B1 Co14 Y2 [#136] by r2SCAN → volume 12.4 Å³/atom
TiV2O4 [Fd-3m] by r²SCAN+U → volume 11.1 Å³/atom
Cd2 Sb4 Si1 Sn1 [#82] by HSE06 → volume 32.5 Å³/atom
Hf1 Mg2 O4 [#12] by Hartree-Fock+SOC → volume 12.9 Å³/atom
In2 O6 Ti1 Zn1 [#146] by r2SCAN → volume 11.6 Å³/atom
La1 Mg1 Rb1 Se3 [#63] by r²SCAN+rVV10 → volume 31.8 Å³/atom
Ba2 H4 Pd1 [#62] by r2SCAN → volume 16.9 Å³/atom
Ag1 Co2 Sn4 [#166] by r2SCAN → volume 19.6 Å³/atom
Am1 Ca1 Fe2 O6 [#4] by r²SCAN+U → volume 11.6 Å³/atom
Au1 Ga1 S2 [#122] by r2SCAN → volume 21.1 Å³/atom
Cs3YF6 [I4/mmm] by r2SCAN → volume 25.3 Å³/atom [measured: volume 23.21 Å³/atom (diffraction)]
RbFeMo$_{2}$O$_{8}$ (rubidium iron molybdate) [#164] by vdW-DF-cx → volume 17.4 Å³/atom
MgScO(BO3) [Pnma] by r2SCAN → volume 10.2 Å³/atom
Ru1 Sn2 [#140] by SevenNet-0 (machine-learned potential) → volume 20.2 Å³/atom [measured: volume 19.37 Å³/atom (diffraction)]
Fe1 Pd7 [#139] by PBEsol → volume 14.3 Å³/atom
MgGa2GeN4 [I-42m], -0.5% uniaxial strain along [001] by BEEF-vdW → volume 12.0 Å³/atom